Fe4MnTi5 (No. 123); DFT-r2SCAN; stiffness coefficient c11: 373 GPa; stiffness coefficient c12: 99.4 GPa; stiffness coefficient c13: 73.6 GPa; stiffness coefficient c33: 347 GPa; stiffness coefficient c44: 80.3 GPa; stiffness coefficient c66: 86.8 GPa
Ga2Zn2La (No. 129); DFT-r2SCAN; occupation n_5d per La atom: 2.4; occupied La 5d band center relative to the Fermi level: -2.27 eV; occupation n_4f per La atom: 0.2; occupied La 4f band center relative to the Fermi level: -1.57 eV; occupation n_3d per Zn atom: 9.9; occupied Zn 3d band center relative to the Fermi level: -7.53 eV
Al4CdSb4S (No. 82); r²SCAN+rVV10; volume: 27.8 Å³ per atom
Ta2CrO5N (No. 65); r²SCAN+U; formation energy relative to the convex hull: 44 meV/atom; ρ: 8.35 g/cm^3; heat of formation with spin-orbit effects included: -2.612 eV/atom
Mg2ICl3 (No. 164); r²SCAN+rVV10; mean Bader atomic volume of magnesium: 5.7 Å^3; mean Bader atomic volume of iodine: 46.8 Å^3; mean Bader atomic volume of chlorine: 31.8 Å^3
La5Zn3 (P4/mmm), neutral Zn interstitial, 32-atom cell; HSEsol; average DOS within approximately ±0.4 eV of the Fermi level: 0.794 states/eV per atom
Ir3Ho2Dy2 (No. 166); DFT-r2SCAN; bulk modulus K: 114 GPa
SiZrON glass (33.5 at.% Si, 4.6 at.% Zr, 33.4 at.% O and 28.5 at.% N); r²SCAN+rVV10 (remark: a learned potential made the glass); mass density: 3.16 g/cm^3
GaRuCu2 (No. 123); DFT-r2SCAN; interband contribution to ε_2 at 0.5 eV: 17; interband contribution to ε_2 at 0.75 eV: 26; interband contribution to ε_2 at 1 eV: 27; interband contribution to ε_2 at 1.25 eV: 24; interband contribution to ε_2 at 1.5 eV: 24; interband contribution to ε_2 at 2 eV: 24
Tb2Ti2O7 (Fd-3m); DFT-HSE06 (remark: 4f levels left out); calculated minimum direct energy gap: 4.52 eV
Be3Mo2B2 (No. 12); DFT-r2SCAN; Fermi-level DOS projected onto Mo 4d orbitals (per eV per Mo atom): 0.67; Fermi-level DOS projected onto B 2p orbitals (per eV per B atom): 0.076
La3RhIn3Si2 (P31m); r²SCAN+SOC; average DOS within approximately ±0.4 eV of the Fermi level: 0.395 states/eV per atom
Ti7ZrN8 (No. 225); DFT-r2SCAN; superconducting gap Δ: 2.1 meV; spread in the pairing gap Δ: 35 %; superconducting London penetration depth: 37 nm; coherence length ξ: 38 nm; γ (with electron-phonon mass enhancement): 28 mJ/(K² mol of formula units); electronic density of states N(E_F) for both spin directions: 0.41 per eV per atom
a-HfSiO4 covered by crystalline AgIr, with 2 interfacial O atoms per nm²; r²SCAN with HSE06 band edges (remark: a learned potential made the glass; doubtful); p-type SBH: 3.238 eV
NaCl-type gadolinium monoantimonide; r²SCAN+rVV10; normalized volume derivative of the magnetic moment, (V/M)(dM/dV): 0.02; bulk modulus under hydrostatic loading: 63.1 GPa
La8GaSb5 (I-4); r²SCAN+rVV10 (remark: metallic, and in good metals electrons carry most of the heat); Pugh's ductility index (B/G): 2.04; speed of sound (longitudinal): 3.75 km/s; transverse wave speed c_T: 2.04 km/s; average sound velocity: 2.27 km/s; Debye characteristic temperature: 213 K; κ_min: 0.43 W m-1 K-1
Pd5Au (C2/m); DFT-r2SCAN; stiffness coefficient c11: 259 GPa; stiffness coefficient c12: 147 GPa; stiffness coefficient c13: 130 GPa; stiffness coefficient c22: 259 GPa; stiffness coefficient c23: 131 GPa; stiffness coefficient c33: 272 GPa
InPbAgS3 (No. 8); DFT-PBEsol; total (electronic + ionic) dielectric constant: 11.8
baddeleyite-type titania (No. 14); DFT-r2SCAN; volume: 9.7 Å³ per atom; vs experiment: volume = 8.68 Å³/atom (diffraction)
AlIn5P6 (No. 6); DFT-HSE06; calculated band gap: 1.75 eV
Fe6MnGe6 (No. 71); r²SCAN+SOC; anisotropy constant K: 0.76 MJ/m³; E_MAE: 0.12 meV per magnetic atom; magnetic anisotropy field H_K: 1.7 T; magnetic hardness parameter κ: 0.86; theoretical (BH)_max: 255 kJ/m³; spin-only magnetisation: 1.13 T
Sn3PtCa2 (No. 69); DFT-r2SCAN; unscreened intraband plasma energy: 3.09 eV; minimum unscreened plasma energy over polarizations: 3.02 eV; energy of the lowest-lying plasmon: 12.80 eV; solar absorptance at zero transmittance: 50 %; visible light transmittance of a 10 nm film: 24 %; width of the hyperbolic region: 0.00 eV
delafossite CuEuO2, (01-12) slab, outermost layer O, subsurface EuCu; DFT-r2SCAN; half the trace of the surface stress tensor (tensile positive): 0.4 N/m
Ga3PAsSb (P3m1); PET-OMAD-S+D3(BJ) (machine-learned potential); E_f: -0.19 eV/atom
Na3Ce2PuTe6 (C2/m); r²SCAN+rVV10; depth of the opposite-spin VBM below the overall VBM: 0.80 eV; spin splitting between the conduction band edges: 0.72 eV
BaMgPdAl (R3m); DFT-r2SCAN; closest Pd–Al contact distance: 2.61 Å; closest Mg–Pd contact distance: 2.73 Å; closest Ba–Mg contact distance: 3.46 Å
SrCaIrGaO6 (Cm), -2% uniaxial strain along [001]; SevenNet-l3i5 (machine-learned potential); E_strained − E_unstrained: 2.799 meV/atom; uniaxial normal stress (compression negative): -3.678 GPa
AuK2I2Br3 (No. 1); DFT-PBEsol (remark: doubtful); conduction-band effective mass: 0.14 m0
Mn2O3 (P-1); r²SCAN+U; closest Mn–O contact distance: 1.89 Å
PuMgCuSe3 (No. 11); DFT-r2SCAN; E_f: -1.33 eV/atom
ZrCuLa3S7 (No. 173), +2.4% (10-10) biaxial strain; DFT-PBEsol; reciprocal of the direction-averaged inverse hole effective mass: 1.241 m0; E_strained − E_unstrained: 5.566 meV/atom; mean in-plane stress σ_∥ (positive = tensile): 1.464 GPa
Ge7Si9 (No. 6); DFT-r2SCAN; stiffness coefficient c11: 150 GPa; stiffness coefficient c12: 53.7 GPa; stiffness coefficient c13: 53.5 GPa; stiffness coefficient c22: 180 GPa; stiffness coefficient c23: 25.5 GPa; stiffness coefficient c33: 179 GPa